## Hf4SnC2S (space group P-6m2)
r2SCAN results
G-modulus: 109 GPa
modulus of elasticity: 266 GPa
Poisson's ratio ν: 0.22
density ρ: 11.5 g/cm³
bulk modulus of elasticity: 160 GPa
universal anisotropic index: 0.06

## Zr3GeN (space group Cmcm)
r2SCAN results
G-modulus: 97.3 GPa
modulus of elasticity: 244 GPa
Poisson's ratio ν: 0.25
density ρ: 7.09 g/cm³
bulk modulus of elasticity: 165 GPa
universal anisotropic index: 0.38

## ScZn2Ga (space group P4/mmm)
r2SCAN results
G-modulus: 49.5 GPa
modulus of elasticity: 125 GPa
Poisson's ratio ν: 0.26
density ρ: 6.20 g/cm³
bulk modulus of elasticity: 87.1 GPa
universal anisotropic index: 1.1

## Ti3C2S (space group P63/mmc)
r2SCAN results
G-modulus: 155 GPa
modulus of elasticity: 373 GPa

## ScMgAgIn (space group F-43m)
r2SCAN results
G-modulus: 30.9 GPa
modulus of elasticity: 81.1 GPa
Poisson's ratio ν: 0.31
density ρ: 5.96 g/cm³
bulk modulus of elasticity: 71.9 GPa
universal anisotropic index: 3.0

## AsTe (space group P21/c)
r2SCAN+rVV10 results
G-modulus: 10 GPa
modulus of elasticity: 26 GPa

## SrLa4Pt4 (space group I4/m)
r2SCAN results
G-modulus: 20.8 GPa
modulus of elasticity: 54.9 GPa
Poisson's ratio ν: 0.32
density ρ: 8.53 g/cm³
bulk modulus of elasticity: 50.4 GPa
universal anisotropic index: 0.66

## ScZr2Ni2 (space group P4/mbm)
r2SCAN results
G-modulus: 35.5 GPa
modulus of elasticity: 97.0 GPa
Poisson's ratio ν: 0.37
density ρ: 6.48 g/cm³
bulk modulus of elasticity: 121 GPa
universal anisotropic index: 0.86

## PZT 25/75 (space group I4mm)
r2SCAN results
G-modulus: 43.4 GPa
modulus of elasticity: 110 GPa
Poisson's ratio ν: 0.27
density ρ: 7.77 g/cm³
bulk modulus of elasticity: 50.6 GPa
universal anisotropic index: 5.2

## LaMgRh2 (space group P4/mmm)
r2SCAN results
G-modulus: 38.3 GPa
modulus of elasticity: 102 GPa
Poisson's ratio ν: 0.34
density ρ: 8.20 g/cm³
bulk modulus of elasticity: 103 GPa
universal anisotropic index: 0.42

## Mg4RhPtGe2 (space group P-6m2)
r2SCAN results
G-modulus: 59.6 GPa
modulus of elasticity: 149 GPa
Poisson's ratio ν: 0.25
density ρ: 6.44 g/cm³
bulk modulus of elasticity: 94.1 GPa
universal anisotropic index: 0.29

## chromium vanadate (space group P21)
r2SCAN+U results
G-modulus: 92.0 GPa
modulus of elasticity: 235 GPa
Poisson's ratio ν: 0.28
density ρ: 4.64 g/cm³
bulk modulus of elasticity: 174 GPa
universal anisotropic index: 1.4
observed: CrVO4 (orthorhombic CrVO4-type (phase III), Cmcm): bulk modulus 63 GPa (300 K, high-pressure powder XRD)